When C12H10N2Te2 (P1, No. 1) (at 4.5 GPa) is calculated with r2SCAN+D3(BJ) (remark: without LO-TO splitting), the maximum zone-center phonon frequency (no LO-TO splitting) is 3169 cm-1.

We ran r2SCAN on EuDy2S4 (Pnma, No. 62) (remark: without LO-TO splitting) and found that its maximum zone-center phonon frequency (no LO-TO splitting) is 342 cm-1.

We ran PBEsol on ordered Ga0.2Al0.8P (I-4m2, No. 119) (remark: without LO-TO splitting) and found that its maximum zone-center phonon frequency (no LO-TO splitting) is 474 cm-1.

When W4Ni9 (R-3m, No. 166) is calculated with PBEsol (remark: without LO-TO splitting), the maximum zone-center phonon frequency (no LO-TO splitting) is 436 cm-1.

We ran HSE06 on wurtzite boron monophosphide (P6_3mc, No. 186) (+2.25% biaxial strain in the (11-20) plane) (remark: without LO-TO splitting) and found that its maximum zone-center phonon frequency (no LO-TO splitting) is 822 cm-1. As measured, unstrained BP (zinc blende, F-43m) has a highest zone-centre phonon of 794 cm⁻¹ (300 K, Raman scattering).

We ran r2SCAN+rVV10 on Cd(H2PO4)2·2H2O (P2_1/c, No. 14) (remark: without LO-TO splitting) and found that its maximum zone-center phonon frequency (no LO-TO splitting) is 3373 cm-1.

When Cs2RbKF4 (P2/m, No. 10) (on the lattice of Cs2RbTlF4) is calculated with PBEsol (remark: without LO-TO splitting), the maximum zone-center phonon frequency (no LO-TO splitting) is 236 cm-1.

When In4SSe3Te2 (R3m, No. 160) (on the lattice of Sb4SSe3Te2) is calculated with rVV10 (remark: without LO-TO splitting), the maximum zone-center phonon frequency (no LO-TO splitting) is 209 cm-1.

When MgZn2S2Se (Imm2, No. 44) is calculated with SOGGA (remark: without LO-TO splitting), the maximum zone-center phonon frequency (no LO-TO splitting) is 367 cm-1.

When GeZr3SnO10 (R3m, No. 160) is calculated with MACE-MPA-0 (machine-learned potential) (remark: without LO-TO splitting), the maximum zone-center phonon frequency (no LO-TO splitting) is 576 cm-1.

We ran r2SCAN on Lu3NbO7 (Cmcm) (remark: without LO-TO splitting) and found that its maximum zone-center phonon frequency (no LO-TO splitting) is 926 cm-1.

We ran r2SCAN on Cs2PdH6 (Fm-3m) (at 3 GPa) (remark: without LO-TO splitting) and found that its maximum zone-center phonon frequency (no LO-TO splitting) is 1998 cm-1.

We ran r2SCAN on CuAl2-type AgIn2 (remark: without LO-TO splitting) and found that its maximum zone-center phonon frequency (no LO-TO splitting) is 163 cm-1.

We ran vdW-DF3-opt2 on 1T-platinum disulphide (+3.38% shear strain between [1-100] and [0001]) (remark: doubtful: it relaxed to a cell whose proportions differ from the given one's by over 8%; without LO-TO splitting) and found that its maximum zone-center phonon frequency (no LO-TO splitting) is 329 cm-1. When PtS2 (P-3m1) is measured, the highest zone-centre phonon is 343 cm⁻¹ (film, Raman).

When In3AlAs2Sb2 (P3m1, No. 156) (+2% uniaxial strain along [0001]) is calculated with GAM (remark: without LO-TO splitting), the maximum zone-center phonon frequency (no LO-TO splitting) is 298 cm-1.

We ran PBEsol on MoW3 (Immm) (on the lattice of TaW3) (remark: without LO-TO splitting) and found that its maximum zone-center phonon frequency (no LO-TO splitting) is 238 cm-1.

When In6PSb5 (C222, No. 21) (at 2 GPa) is calculated with optPBE-vdW (remark: without LO-TO splitting), the maximum zone-center phonon frequency (no LO-TO splitting) is 284 cm-1.

When Y2Pd2PBiO2 (P4mm, No. 99) is calculated with PBEsol (remark: without LO-TO splitting), the maximum zone-center phonon frequency (no LO-TO splitting) is 517 cm-1.

We ran PBEsol on GaAlBAs3 (Cm, No. 8) (remark: without LO-TO splitting) and found that its maximum zone-center phonon frequency (no LO-TO splitting) is 605 cm-1.

We ran PBE0 on silver aluminium diselenide (AgAlSe2) (P3m1, No. 156) (+0.75% uniaxial strain along [1-100]) (remark: without LO-TO splitting) and found that its maximum zone-center phonon frequency (no LO-TO splitting) is 367 cm-1.

We ran PBEsol on ordered Ta1.5Nb0.5Co (Fmm2, No. 42) (remark: without LO-TO splitting) and found that its maximum zone-center phonon frequency (no LO-TO splitting) is 330 cm-1.

When Ba2HfSe4 (I4/mmm, No. 139) (+1.5% biaxial strain in the (001) plane, other dimensions held) is calculated with PBEsol (remark: without LO-TO splitting), the maximum zone-center phonon frequency (no LO-TO splitting) is 220 cm-1.

We ran r2SCAN on ordered NbAs0.125P0.875 (Cmm2, No. 35) (-0.8% biaxial strain in the (010) plane) (remark: without LO-TO splitting) and found that its maximum zone-center phonon frequency (no LO-TO splitting) is 400 cm-1.

We ran r2SCAN on ordered Cd0.375Zn0.625O (P3m1, No. 156) (remark: without LO-TO splitting) and found that its maximum zone-center phonon frequency (no LO-TO splitting) is 581 cm-1.

We ran PET-OMat-S (machine-learned potential) on rutile tin(IV) oxide (P4_2/mnm, No. 136) (remark: without LO-TO splitting) and found that its maximum zone-center phonon frequency (no LO-TO splitting) is 704 cm-1. When it is measured, the highest zone-centre phonon is 782 cm⁻¹ (rutile, single crystal, B2g, Raman active).

When Sc2HfInC (P4/mmm, No. 123) is calculated with r2SCAN (remark: without LO-TO splitting), the maximum zone-center phonon frequency (no LO-TO splitting) is 547 cm-1.

When GaPbS (R-3m, No. 166) is calculated with rev-vdW-DF2 (remark: without LO-TO splitting), the maximum zone-center phonon frequency (no LO-TO splitting) is 328 cm-1.

When Zn3MoO6 (R3, No. 146) (+2% biaxial strain in the (0001) plane) is calculated with r2SCAN+D3(BJ)-ATM (remark: without LO-TO splitting), the maximum zone-center phonon frequency (no LO-TO splitting) is 812 cm-1.

When gamma-MgH2 (Pbcn) is calculated with r2SCAN (remark: without LO-TO splitting), the maximum zone-center phonon frequency (no LO-TO splitting) is 1494 cm-1.

We ran r2SCAN+rVV10 on Y3Ag3ZrTe8 (R-3m, No. 166) (remark: has imaginary modes; without LO-TO splitting) and found that its maximum zone-center phonon frequency (no LO-TO splitting) is 186 cm-1.

When SbAsSe3 (P2_1/m, No. 11) is calculated with r2SCAN+rVV10 (remark: has imaginary modes; without LO-TO splitting), the maximum zone-center phonon frequency (no LO-TO splitting) is 249 cm-1.

We ran r2SCAN on zinc blende indium mononitride (-2.4% biaxial strain in the (001) plane) (remark: without LO-TO splitting) and found that its maximum zone-center phonon frequency (no LO-TO splitting) is 488 cm-1. As measured, InN (F-43m) has a highest zone-centre phonon of 457 cm⁻¹ (film, Raman scattering).